First-principles data

Q: What does Boltzmann equation in r2SCAN give for MgMnV(BO₃)₂ [No. 34] (temperature: 300)?
A: The mean width of the phonons, as a share of their frequency, at 300 K by the Boltzmann equation in r2SCAN is 1.54 % and the share of the lattice thermal conductivity that is tunnelling between modes at 300 K by the Boltzmann equation in r2SCAN is 4.33 %.

Q: What does DFT (r2SCAN) give for Mg₂FeRh₄Sn [No. 123]?
A: The log moment slope with log volume is 0.35 and the hydrostatic bulk modulus is 169 GPa.

Q: What does DFT (r2SCAN) give for CuMgO₂ [No. 67] (300 K)?
A: The lattice thermal conductivity is 19 W/(m K), the isotopically pure lattice thermal conductivity is 20 W/(m K), the lattice thermal conductivity in 100 nm grains is 11 W/(m K), the lattice thermal diffusivity is 5.5 mm²/s, the isochoric heat capacity is 3.48 MJ/(m³ K) and the heat capacity weighted anharmonic linewidth percent of frequency is 1.4.

Q: What does DFT (r2SCAN) give for RhPt₂Cu [No. 166]?
A: The mean Bader basin volume (Rh) is 13.8 Å³, the mean Bader basin volume (Pt) is 15.9 Å³ and the mean Bader basin volume (Cu) is 10.8 Å³.

Task: estimate the r2SCAN+U shifted to the HSE06 gap result for Ca₃Mn₂O₈ [No. 166].
Answer: onset of direct absorption at 1 per μm 3.53 eV, computed onset above band gap 0.02 eV, onset of direct absorption at 10 per μm 3.73 eV, direct absorption at 589 nm 0.00 per μm and efficiency of an ideal solar cell 0.5 μm thick by direct absorption 1.1 %

Q: What does r2SCAN+rVV10 give for a WN(101̄0)/Au(100) junction, lattice match 3?
A: The work of separation is 1.16 J/m², the shortest distance across is 2.96 Å and the contact potential is -0.0820 eV.

Task: estimate the TASK result for a sheet of GeO [Pmn21] (4 layers).
Answer: computed smallest direct gap 2.642 eV

Task: estimate the HISS result for RbKTl₂Cu₄Te₄ [No. 12].
Answer: volume 29.3 Å³ per atom

Task: estimate the hybrid DFT (HSE06) result for the (110) surface of VWMoRu [F-43m] (8.7 Å film).
Answer: density of states within about 0.2 eV of the Fermi level 0.639 states/eV per atom

Q: What does r2SCAN+rVV10 give for WZrS2Se2 [P3m1] (-0.8% biaxial strain in the (0001) plane)?
A: The lattice constant a is 3.395 Å, the lattice constant c is 12.76 Å, the density is 6.481 g/cm³, the mean distance to the nearest neighbour is 2.526 Å, the shortest distance from Se to its first shell of neighbours is 2.560 Å and the longest distance from Se to its first shell of neighbours is 2.653 Å.

Task: estimate the HSE12s result for CoGe₂ (cobalt digermanide) [No. 58] (lattice fixed to that of IrGe₂) (remark: without LO-TO splitting).
Answer: highest zone-center phonon frequency 323 cm⁻¹

Task: estimate the optB86b-vdW result for CoP₃ (cobalt triphosphide) [No. 204].
Answer: elastic constant C33 326 GPa, elastic constant C44 114 GPa and elastic constant C66 114 GPa

Q: What does r2SCAN+D3(BJ)+SOC give for Cd₂HgZnSe₃S [No. 25]?
A: The formation energy is -0.65 eV per atom.

Q: What does r2SCAN+rVV10, without spin-orbit coupling, over all directions give for KTlGeSe₃ [No. 12]?
A: The mean electron effective mass is 1.00 electron masses.

Task: estimate the HSE06+SOC result for holes in Sr3Zn2P4 [C2/m].
Answer: Seebeck coefficient at 600 K (doping 1e+18 per cm³) 56 μV/K, Seebeck coefficient at 600 K (doping 1e+19 per cm³) 236 μV/K and Seebeck coefficient at 600 K (doping 1e+20 per cm³) 140 μV/K

Q: What does DFT (r2SCAN) give for the (112̄0) face of SnMo₆Se₈ Chevrel phase (terminated by half a layer of Se, with half a layer of Se and Mo beneath)?
A: The outer atoms move out from slab middle (Se) is 0.01 Å.

Task: estimate the DFT (r2SCAN) result for Pd₆Ag₅Te [No. 71].
Answer: absorption of a small sphere in water (400 to 700 nm) 22 μm²/μm³ and absorption of a small sphere in water (700 to 1350 nm) 5.0 μm²/μm³

Task: estimate the hybrid DFT (HSE06) result for Al substituting for Si adjacent to a vacant N site in sinoite (disilicon dinitride oxide) (remark: Al_Si–v_N can rearrange into a lower defect; v_N can rearrange into a lower defect).
Answer: binding energy (positive if they attract) (Fermi level at the conduction band's bottom) -1.02 eV

Q: What does DFT (r2SCAN) give for ScNbSnC [No. 186]?
A: The resistivity times mean free path along worst axis is 25.8 ×10⁻¹⁶ Ω m².

Task: estimate the r2SCAN+rVV10 shifted to the HSE06 gap result for Tl₃At₂Br [No. 71].
Answer: computed onset above band gap 0.10 eV, onset of direct absorption at 10 per μm 3.03 eV, direct absorption at 589 nm 0.00 per μm and efficiency of an ideal solar cell 0.5 μm thick by direct absorption 15.5 %

Q: What does DFT (r2SCAN) give for Sc₂PdAl₃ [No. 166]?
A: The shear modulus is 71.2 GPa, the Young's modulus is 176 GPa, the Poisson ratio is 0.23, the density is 4.40 g/cm³, the hydrostatic bulk modulus is 110 GPa and the universal anisotropy index is 0.03.

Q: What does DFT-PBEsol give for CsLaS₂ [No. 166] (lattice fixed to that of CsErS₂)?
A: The lowest optical phonon at the zone centre (negative if imaginary) is 70.89 cm⁻¹.

Q: What does hybrid DFT (HSE06) give for Zr substituting for Al adjacent to a vacant N site in wurtzite aluminum nitride [No. 186]?
A: The binding energy (positive if they attract) (Fermi level at the valence band's top) is -1.51 eV, the binding energy (positive if they attract) (Fermi level at mid-gap) is -0.18 eV, the binding energy (positive if they attract) (Fermi level at the conduction band's bottom) is 3.33 eV and the binding energy (positive if they attract) (between neutral defects) is 2.57 eV.

Q: What does r2SCAN+U give for BaTm2CoO5 [Pnma]?
A: The hole mass (along a) is 30 m_e and the hole mass (along b) is 42 m_e.

Task: estimate the r2SCAN with hybrid band edges result for amorphous Zr₀.₈Al₀.₂O₁.₉ on a GaN substrate (remark: a learned potential made the glass).
Answer: hole barrier 0.987 eV

Q: What does MACE-MPA-0 (machine-learned potential) give for FePdAl₂ [No. 123]?
A: The lowest optical phonon at the zone centre (negative if imaginary) is 129.7 cm⁻¹.

Q: What does DFT (r2SCAN) give for ThCoGa [No. 189]?
A: The electron phonon coupling lambda is 0.48, the three lowest branches share of lambda is 18 %, the superconducting temperature is 0.76 K, the superconducting temperature anisotropic is 0.78 K, the superconducting temperature by McMillan's formula is 0.86 K and the superconducting temperature by Allen and Dynes formula is 0.87 K.

Task: estimate the DFT (r2SCAN) result for Y₂RhGe₂ [No. 12].
Answer: permittivity at 633 nm (ε1) 3.1 and permittivity at 633 nm (ε2) 16

As measured, InSe (3-layer polytype, R3m) has a bulk modulus of 35 GPa (ultrasonic measurement).
Q: What does r2SCAN+rVV10 give for InSe (indium monoselenide) [No. 59]?
A: The bulk modulus is 42 GPa.

When Ba (Im-3m) is measured, the bulk modulus is 10 GPa.
Task: estimate the DFT-PBEsol result for Ba [Im-3m].
Answer: bulk modulus 9 GPa

Q: What does HSE06+SOC give for holes in the valence band of K₃BaCu₇S₆ [No. 12]?
A: The Seebeck coefficient at 300 K (doping 1e+18 per cm³) is 542 μV/K, the Seebeck coefficient at 300 K (doping 1e+19 per cm³) is 347 μV/K, the Seebeck coefficient at 300 K (doping 1e+20 per cm³) is 174 μV/K and the Seebeck coefficient at 300 K (doping 1e+21 per cm³) is 45 μV/K.

Q: What does DFT (r2SCAN) give for YAu₄Ga₂Al [No. 166]?
A: The interband ε2 (0.5 eV) is 87, the interband ε2 (0.75 eV) is 82, the interband ε2 (1 eV) is 46, the interband ε2 (1.25 eV) is 31, the interband ε2 (1.5 eV) is 22 and the interband ε2 (2 eV) is 18.